LaSc2BiO6 (R32, rhombohedral) | MACE-MPA-0 (machine-learned potential) | lowest optical phonon at the zone centre (negative if imaginary) -112.3 cm⁻¹
Ca3PbSn2 (P4/mmm, tetragonal) | DFT (r2SCAN) | share of sunlight that a flat surface absorbs 35 % | plasmonic quality −ε1/ε2 at 555 nm 0.34 | reflectance at 555 nm 59 % | contrast of the reflectance between polarisations at 555 nm 33 points | ratio of the second-greatest to the greatest of the three principal plasma energies 1
TaV2 Laves phase (Fd-3m, cubic) | DFT (r2SCAN) | density 10.50 g/cm³ | cohesive energy 5.89 eV/atom | states at Fermi level 1.716 per eV per atom
NaAgCl2 (P6_3mc, hexagonal) | hybrid DFT (HSE06) | calculated band gap 4.14 eV
NaCl-type calcium telluride | GW (G₀W₀@PBE) | calculated smallest direct gap 4.020 eV
Mn3SBr2Cl3 (P1, triclinic) | r2SCAN+rVV10 | energy of formation -1.28 eV per atom
KCaZr2F11 (P-1, triclinic) | DFT (r2SCAN) | density 3.15 g/cm³ | energy above competing phases 23 meV/atom | cohesive energy 5.58 eV/atom
Rb2Mn2(TeO3)3 (R3m, rhombohedral) | r2SCAN+U | largest atomic moment 4.21 μB | magnetisation 0.00 T | lead of parallel spins over the best other order -8 meV per magnetic atom
MoP (molybdenum phosphide) (P-6m2, hexagonal) | DFT (PBEsol) | lattice constant a 3.208 Å | lattice constant c 3.174 Å | density 7.450 g/cm³ | mean distance to the nearest neighbour 2.439 Å | shortest distance from Mo to its first shell of neighbours 2.439 Å | longest distance from Mo to its first shell of neighbours 2.439 Å [measured: a = 3.23 Å (hP2), density = 7.34 g/cm³]
Gd4N2S3 (C2/m) | DFT (r2SCAN) | calculated band gap 1.63 eV
HfO2: polar orthorhombic HfO2 with 1 La, 1 O and 1 Ta added, and 2 Hf removed, in charge state −2, structure 781b51 | DFT (r2SCAN) | energy from the start -0.21 eV
NaCl-type yttrium antimonide | DFT (r2SCAN) (remark: doubtful) | resistivity at 300 K 24.4 μΩ cm
RhPd4GaPb2 (I4/mcm, tetragonal) | DFT (r2SCAN) | volume 17.5 Å³ per atom
MgGeO3 (Pbca) | DFT (r2SCAN) | volume 11.3 Å³ per atom [measured: MgGeO3 (C2/c): volume = 10.88 Å³/atom (293 K, diffraction)]
MnF4 (Cmce) | hybrid DFT (HSE06) | calculated least direct gap 3.20 eV
Cs3AgC4 (I-4m2, tetragonal) | DFT (PBEsol) | volume 30.3 Å³ per atom
cadmium silicon phosphide chalcopyrite | DFT (r2SCAN) | shear modulus 43 GPa | Young's modulus 109 GPa
double perovskite Nd2NiRuO6 | DFT (r2SCAN) | energy of formation -2.47 eV per atom
Ca3InN (Pm-3m) | DFT (r2SCAN) | logarithmic mean energy of the phonons that couple in r2SCAN 14.3 meV | product of λ and the phonons' mean square energy in r2SCAN 125 meV²
NiCuAl3 (P2_1/m, monoclinic) | DFT (r2SCAN) | density 4.82 g/cm³ | cohesive energy 4.32 eV/atom | states at Fermi level 0.193 per eV per atom
TiRuNiAl (P4mm) | DFT (PBEsol) | volume 13.1 Å³ per atom
Mn2Co4SnSb (P4/mmm, tetragonal), double counting: fixed, kelvin: 600 | PBEsol+DMFT at 600 K with a fixed double counting | magnetic ions' share of the states at the poorer edge of the gap by DMFT, taken as 0 if there is no gap or a wide band sets it 0.0 %
Sr3O2Se (P-3m1, trigonal), on the lattice of Sr3O2S | DFT (PBEsol) | lowest optical phonon at the zone centre (negative if imaginary) 88.44 cm⁻¹ | mean electronic relative permittivity 4.941 | long-wavelength refractive index (mean over directions) 2.223 | birefringence (extraordinary less ordinary index) -0.080
Ba2RhH5 (I4mm, tetragonal) | DFT (r2SCAN) | density 4.90 g/cm³ | cohesive energy 3.29 eV/atom
AuV2S4 (Imm2) | DFT (r2SCAN) | calculated band gap 0.32 eV
ScZr2O5Br (P2_1/m, monoclinic) | HSE06+D3 (remark: without LO-TO splitting) | top optical phonon 759 cm⁻¹
CaO (calcium oxide) | DFT (PBEsol) | shear modulus (Hill average) 80.12 GPa | Young's modulus (Hill average) 195.3 GPa | elastic constant C11 230.0 GPa | elastic constant C12 58.69 GPa | elastic constant C44 76.62 GPa | Poisson's ratio (Hill average) 0.219 [measured: shear modulus = 81.12 GPa (rock salt, single crystal, 298 K, Hill average from single-crystal constants, ultrasonic pulse), Young's modulus = 200 GPa (ceramic), C11 = 224 GPa (cubic), C12 = 59 GPa (NaCl type, single crystal, 298 K), C44 = 81 GPa (NaCl type, single crystal, 298 K, adiabatic), Poisson's ratio = 0.223 (rock salt, 273 K, Hill average of single-crystal constants, ultrasonic pulse)]
GaS (gallium(II) sulfide) (P6_3mc, hexagonal), sheet, 2 layers | PBE+D3(BJ) | cleavage energy 0.30 J/m²
SrLaCoFeO6 (R3, rhombohedral) | DFT (r2SCAN) | energy of formation -2.42 eV per atom
CrO2Cl2 (P2_1, monoclinic) | r2SCAN+rVV10 | density 2.51 g/cm³ | energy above competing phases 94 meV/atom | cohesive energy 3.75 eV/atom
VCoAs (Pnma, orthorhombic), no spin | DFT (PBE) | density 8.00 g/cm³ | cohesive energy 4.86 eV/atom | states at Fermi level 1.18 per eV per atom
Au2PdSn (P-6m2) | DFT (PBE) | volume 21.6 Å³ per atom